Cu₂₉Se₁₆ (Pm, monoclinic) was studied in DFT-r2SCAN, where its average volume per atom equals 17.0 Å³ per atom. FeCuSb (P4/nmm) was studied in DFT-r2SCAN, where its average volume per atom equals 15.9 Å³ per atom. Cs3UF8 (P63mc) was studied in r²SCAN+U, where its average volume per atom equals 21.3 Å³ per atom. F₆LaRh (R-3, rhombohedral) was studied in DFT-r2SCAN, where its average volume per atom equals 15.5 Å³ per atom. Mg2SeTe (P3m1) was studied in AM05, where its average volume per atom equals 30.0 Å³ per atom. HfS₄Zr (C2/m, monoclinic) was studied in PET-MAD-S 1.6+D3(BJ) (machine-learned potential), where its average volume per atom equals 23.0 Å³ per atom. Within DFT-PBEsol, CaPt2Au4 (I4/mmm) (+1.2% uniaxial strain along [110]) is found to have an average volume per atom of 18.2 Å³ per atom. Ba₃CeNp₂O₉ (P-3m1, trigonal) was studied in DFT-r2SCAN, where its average volume per atom equals 17.5 Å³ per atom. Within r²SCAN+U, CoO₄PdSr₂ (Pm, monoclinic) is found to have an average volume per atom of 14.9 Å³ per atom. Ca₂O₁₃Si₃Y₃ (P6₃/m, hexagonal) was studied in DFT-r2SCAN, where its average volume per atom equals 12.4 Å³ per atom. Within DFT-HSE06, PtTaTiW (F-43m, cubic) is found to have an average volume per atom of 16.0 Å³ per atom. Within DFT-r2SCAN, Au3Pd (I4/mmm) is found to have an average volume per atom of 16.8 Å³ per atom. Within r²SCAN+rVV10, Al₇Sb₉ (P3m1, trigonal) (non-spin-polarized) is found to have an average volume per atom of 29.4 Å³ per atom. Within r²SCAN+U, O₂V(M1) (non-spin-polarized) is found to have an average volume per atom of 9.7 Å³ per atom. Experimentally, VO2 (P21/c) has a volume of 9.84 Å³/atom (diffraction). AuLa₃Zn₃ (Imm2, orthorhombic) was studied in DFT-r2SCAN, where its average volume per atom equals 25.4 Å³ per atom. Ba₃O₉Sc₄ (R-3, rhombohedral) was studied in DFT-HSE06, where its average volume per atom equals 14.3 Å³ per atom. Ag₂Al₂CGa (P-3, trigonal) was studied in DFT-r2SCAN, where its average volume per atom equals 15.7 Å³ per atom. HfS₇SeSn₃ (R3m, rhombohedral) (-0.8% (0001) biaxial strain) was studied in DFT-r2SCAN, where its average volume per atom equals 23.7 Å³ per atom. Within DFT-r2SCAN, Ge₂IrLa₂ (C2/m, monoclinic) is found to have an average volume per atom of 24.3 Å³ per atom. Within DFT-HSE06, CsS₄SiTm (P2₁2₁2₁, orthorhombic) is found to have an average volume per atom of 26.9 Å³ per atom. In experiments on it, the volume is 26.38 Å³/atom (diffraction). Br₃Np (P6₃/m, hexagonal) (+2.4% (0001) biaxial strain) was studied in CHGNet 0.3.0 (machine-learned potential) (remark: doubtful: it relaxed to a cell whose proportions differ from the given one's by over 8%), where its average volume per atom equals 33.7 Å³ per atom. Experiment gives unstrained Br3Np (P63/m) a volume of 29.73 Å³/atom (diffraction). Within r²SCAN+rVV10, Br₄Fr₂Yb (I4/mmm, tetragonal) is found to have an average volume per atom of 41.2 Å³ per atom. HfMoNiSi₂ (I-4m2, tetragonal) was studied in DFT-r2SCAN, where its average volume per atom equals 15.0 Å³ per atom. Within DFT-r2SCAN, SrCuO2 (P6/mmm) is found to have an average volume per atom of 16.0 Å³ per atom. Within DFT-PBEsol, CdCu₂GeS₂Te₂ (Ama2, orthorhombic) (+0.8% (100) biaxial strain) is found to have an average volume per atom of 23.7 Å³ per atom. Within r²SCAN+rVV10, K2CuTaS4 (Fddd) is found to have an average volume per atom of 25.6 Å³ per atom. Within DFT-r2SCAN, AlMg₃Sr (P2₁/m, monoclinic) is found to have an average volume per atom of 27.3 Å³ per atom. Au₄SbSn₃ (I4/mmm, tetragonal) was studied in DFT-r2SCAN, where its average volume per atom equals 23.1 Å³ per atom. Br₄Na₁₀O₃ (I4/mmm, tetragonal) was studied in DFT-r2SCAN, where its average volume per atom equals 19.8 Å³ per atom. Within DFT-r2SCAN, Al₂Te₃ (Cc, monoclinic) (at p = 0.5 GPa) is found to have an average volume per atom of 32.0 Å³ per atom. GeNiTe₄ (P2/m, monoclinic) was studied in r²SCAN+rVV10, where its average volume per atom equals 25.6 Å³ per atom. Cl₆Tl₂V (I4/mmm, tetragonal) was studied in r²SCAN+U+rVV10, where its average volume per atom equals 25.0 Å³ per atom.